Computed values

HSE06 hybrid DFT run on tetragonal InAlNi₂Ta₂ (space group P4̄m2, no. 115), lattice fixed to that of Ta₂Pt₂AlIn finished: c33 = 169.9 GPa, c44 = 62.33 GPa, ν_H = 0.194, polycrystalline longitudinal sound velocity = 4.337 km/s, speed of sound (shear waves, polycrystal) = 2.672 km/s, Debye temperature from elastic constants = 328.5 K
r2SCAN meta-GGA run on Ir2Ga2Sn (space group P-3m1) finished: c33 = 267.5 GPa, c44 = 36.63 GPa, ν_H = 0.370, polycrystalline longitudinal sound velocity = 4.328 km/s, speed of sound (shear waves, polycrystal) = 1.963 km/s, Debye temperature from elastic constants = 255.1 K
DFT (PBEsol) run on NaMgAsO4 (space group I-4) finished: c33 = 50.56 GPa, c44 = 19.47 GPa, ν_H = 0.329, polycrystalline longitudinal sound velocity = 4.888 km/s, speed of sound (shear waves, polycrystal) = 2.469 km/s, Debye temperature from elastic constants = 331.1 K
rVV10 run on gahnite (Al₂ZnO₄) finished: c33 = 274 GPa, c44 = 136 GPa, c66 = 136 GPa [measured: C44 = 139 GPa (spinel, single crystal, 298 K, Brillouin scattering)]
r2SCAN meta-GGA run on Ir3Pt4Cu (space group P4/mmm) finished: c33 = 367.0 GPa, c44 = 138.5 GPa, ν_H = 0.326, polycrystalline longitudinal sound velocity = 4.621 km/s, speed of sound (shear waves, polycrystal) = 2.349 km/s, Debye temperature from elastic constants = 321.8 K
r2SCAN+rVV10 run on L12 Cu3Au (space group Pm-3m) finished: c33 = 213 GPa, c44 = 80.1 GPa, c66 = 80.1 GPa [measured: C44 = 66.3 GPa (single crystal)]
DFT (PBEsol) run on trigonal TiHf₃CN₃ (space group P3m1, no. 156) finished: c33 = 593.3 GPa, c44 = 108.1 GPa, ν_H = 0.255, polycrystalline longitudinal sound velocity = 6.300 km/s, speed of sound (shear waves, polycrystal) = 3.612 km/s, Debye temperature from elastic constants = 534.9 K
r2SCAN meta-GGA run on tetragonal CuSc₂Mg₂ (space group I4/mmm, no. 139) finished: c33 = 63.28 GPa, c44 = 57.00 GPa, ν_H = 0.253, polycrystalline longitudinal sound velocity = 5.658 km/s, speed of sound (shear waves, polycrystal) = 3.252 km/s, Debye temperature from elastic constants = 391.9 K
HSE06+D3 run on TiN finished: c33 = 734 GPa, c44 = 194 GPa, c66 = 194 GPa [measured: C44 = 163 GPa (cubic)]
DFT (PBEsol) run on Na3TaSe4 (space group I-42m) finished: c33 = 23.86 GPa, c44 = 3.50 GPa, ν_H = 0.413, polycrystalline longitudinal sound velocity = 2.613 km/s, speed of sound (shear waves, polycrystal) = 1.004 km/s, Debye temperature from elastic constants = 106.9 K
DFT (PBEsol) run on hexagonal Pd₂ZrSb (space group P6₃/mmc, no. 194), lattice fixed to that of ZrNi₂Sb finished: c33 = 410.1 GPa, c44 = 86.62 GPa, ν_H = 0.385, polycrystalline longitudinal sound velocity = 6.148 km/s, speed of sound (shear waves, polycrystal) = 2.657 km/s, Debye temperature from elastic constants = 358.4 K
optB88-vdW run on α-Fe2O3 (space group R-3c) finished: c33 = 268 GPa, c44 = 67.3 GPa, c66 = 76.8 GPa [measured: C33 = 299.2 GPa (single crystal, 298 K, ultrasonic), C44 = 85.3 GPa (hematite, single crystal, natural crystal, slightly imperfect), C66 = 93.5 GPa (hematite, single crystal)]
DFT (PBEsol) run on tetragonal NiAg₂W₃ (space group P4/mmm, no. 123) finished: c33 = 311.8 GPa, c44 = 120.8 GPa, ν_H = 0.354, polycrystalline longitudinal sound velocity = 4.673 km/s, speed of sound (shear waves, polycrystal) = 2.220 km/s, Debye temperature from elastic constants = 302.1 K
r2SCAN+D4 run on A-La₂O₃ finished: c33 = 135 GPa, c44 = 65.9 GPa, c66 = 43.3 GPa
r2SCAN meta-GGA run on bcc Cr finished: c33 = 305 GPa, c44 = 108 GPa, c66 = 108 GPa [measured: C44 = 100 GPa (bcc, single crystal, 300 K, adiabatic)]
DFT (PBEsol) run on tetragonal CoSrSi (space group P4/nmm, no. 129) finished: c33 = 35.92 GPa, c44 = 20.53 GPa, ν_H = 0.201, polycrystalline longitudinal sound velocity = 4.277 km/s, speed of sound (shear waves, polycrystal) = 2.616 km/s, Debye temperature from elastic constants = 307.3 K
vdW-DF-cx run on aragonite-type SrCO₃ finished: c33 = 106 GPa, c44 = 38.5 GPa, c66 = 26.8 GPa
DFT (PBEsol) run on trigonal Sb₂AlNAs₂ (space group P3̄m1, no. 164) finished: c33 = 147.2 GPa, c44 = 38.96 GPa, ν_H = 0.342, polycrystalline longitudinal sound velocity = 4.768 km/s, speed of sound (shear waves, polycrystal) = 2.337 km/s, Debye temperature from elastic constants = 294.4 K
rVV10 run on HfTiS3Se (space group Cm) (remark: doubtful: it relaxed to a cell whose proportions differ from the given one's by over 8%) finished: c33 = 44.26 GPa, c44 = 10.70 GPa, ν_H = 0.240
HSEsol run on hexagonal SnPt₅ (space group P6̄2m, no. 189) finished: c33 = 352.6 GPa, c44 = 29.79 GPa, ν_H = 0.411, polycrystalline longitudinal sound velocity = 4.081 km/s, speed of sound (shear waves, polycrystal) = 1.584 km/s, Debye temperature from elastic constants = 214.4 K
DFT (PBEsol) run on tetragonal AlAgSiTe₄ (space group I4̄, no. 82) finished: c33 = 50.94 GPa, c44 = 26.44 GPa, ν_H = 0.261, polycrystalline longitudinal sound velocity = 3.319 km/s, speed of sound (shear waves, polycrystal) = 1.888 km/s, Debye temperature from elastic constants = 202.1 K
r2SCAN meta-GGA run on tetragonal GaPt₂Sc (space group P4/mmm, no. 123) finished: c33 = 337.8 GPa, c44 = 44.50 GPa, ν_H = 0.361, polycrystalline longitudinal sound velocity = 4.265 km/s, speed of sound (shear waves, polycrystal) = 1.990 km/s, Debye temperature from elastic constants = 263.1 K
HSE06 hybrid DFT run on Y2GaAlC (space group P4/mmm) finished: c33 = 188.1 GPa, c44 = 87.46 GPa, ν_H = 0.201, polycrystalline longitudinal sound velocity = 6.264 km/s, speed of sound (shear waves, polycrystal) = 3.832 km/s, Debye temperature from elastic constants = 470.5 K
r2SCAN meta-GGA run on CaB3O3(OH)5·4H2O (space group P21/c) finished: c33 = 48.1 GPa, c44 = 24.2 GPa, c66 = 15.0 GPa
DFT (PBEsol) run on α-MoSi2 (space group I4/mmm) finished: c33 = 525 GPa, c44 = 206 GPa, c66 = 202 GPa [measured: C33 = 514.5 GPa, C44 = 207 GPa (C11b, single crystal, 0 K values), C66 = 193.6 GPa]
HSE06 hybrid DFT run on Ta4Os (space group I4/m) finished: c33 = 390.6 GPa, c44 = 110.2 GPa, ν_H = 0.321, polycrystalline longitudinal sound velocity = 4.622 km/s, speed of sound (shear waves, polycrystal) = 2.373 km/s, Debye temperature from elastic constants = 307.3 K
rVV10 run on rhombohedral Zr₂PS₂ (space group R3̄m, no. 166) finished: c33 = 61.84 GPa, c44 = 14.53 GPa, ν_H = 0.265
DFT (PBEsol) run on rhombohedral Al₂PAs (space group R3̄m, no. 166), lattice fixed to that of Ga₂PAs finished: c33 = 171.8 GPa, c44 = 29.37 GPa, ν_H = 0.306, polycrystalline longitudinal sound velocity = 6.576 km/s, speed of sound (shear waves, polycrystal) = 3.479 km/s, Debye temperature from elastic constants = 415.9 K
B3LYP run on ZrSiS (space group P4/nmm) finished: c33 = 188 GPa, c44 = 84.1 GPa, c66 = 105 GPa
HSE06 hybrid DFT run on rhombohedral K₂MgC₂O₆ (space group R3̄m, no. 166) finished: c33 = 54.9 GPa, c44 = 13.3 GPa, c66 = 55.0 GPa
DFT (PBEsol) run on Pd6Si (space group P4/mmm), on the lattice of Au6Si finished: c33 = 123.5 GPa, c44 = 27.10 GPa, ν_H = 0.323, polycrystalline longitudinal sound velocity = 3.559 km/s, speed of sound (shear waves, polycrystal) = 1.821 km/s, Debye temperature from elastic constants = 235.3 K
DFT (PBEsol) run on TiNbNi2Zn2 (space group P-3m1) finished: c33 = 318.9 GPa, c44 = 55.56 GPa, Drude ħω_p (rms average over x, y and z) = 4.365 eV, ħω_p,ab = 3.372 eV, ħω_p,c = 5.867 eV, directionally averaged resistivity–mean free path product = 12.91 10⁻¹⁶ Ω m²